First-principles data

We ran r2SCAN on Ti4CuGa (Cmmm) and found that its volume per atom is 15.8 Å³ per atom. When SnMnF$_{6}$ (No. 148) is calculated with r2SCAN+U, the volume per atom is 14.5 Å³ per atom. Measurements on it find a volume of 14.93 Å³/atom (diffraction). We ran rVV10 on AlB2-type zirconium boride (No. 191) and found that its volume per atom is 10.4 Å³ per atom. Experiment gives it a volume of 10.18 Å³/atom (diffraction). We ran r2SCAN+rVV10 on AgPd2F5 (C2/m) and found that its volume per atom is 13.8 Å³ per atom.